DFT results

SrCu$_2$CdF$_8$ (I$\bar{4}$)
functional: HSE06
largest sphere-integrated Cu moment magnitude: 0.82 Bohr magnetons

Zn$_2$NiIrO$_6$ (P2$_1$/c)
functional: HSE06
largest sphere-integrated Ni moment magnitude: 1.68 Bohr magnetons
largest sphere-integrated Ir moment magnitude: 1.13 Bohr magnetons
largest sphere-integrated O moment magnitude: 0.24 Bohr magnetons

CsZnMnF$_6$ (Imma)
functional: HSE06
largest sphere-integrated Mn moment magnitude: 3.31 Bohr magnetons

CaMn$_4$Si$_5$O$_{15}$ (P$\bar{1}$)
functional: HSE06
largest sphere-integrated Mn moment magnitude: 4.26 Bohr magnetons

CuCrO$_2$ (R$\bar{3}$m)
functional: HSE06
largest sphere-integrated Cr moment magnitude: 2.47 Bohr magnetons
expt.: ordered moment 2.8 μB (for Cr, give or take 0.2, the largest moment of an elliptical helix, at 5 K, by neutron diffraction, on a single crystal)

MgMnWO$_6$ (P4$_2$nm)
functional: HSE06
largest sphere-integrated Mn moment magnitude: 2.62 Bohr magnetons

KHgBe2F8 (C2/m)
functional: HSE06
largest sphere-integrated Hg moment magnitude: 0.35 Bohr magnetons
largest sphere-integrated F moment magnitude: 0.17 Bohr magnetons

Mg$_3$FeAl$_{12}$Si$_4$O$_{24}$(BO$_3$)$_4$ (Pm)
functional: HSE06
largest sphere-integrated Fe moment magnitude: 3.40 Bohr magnetons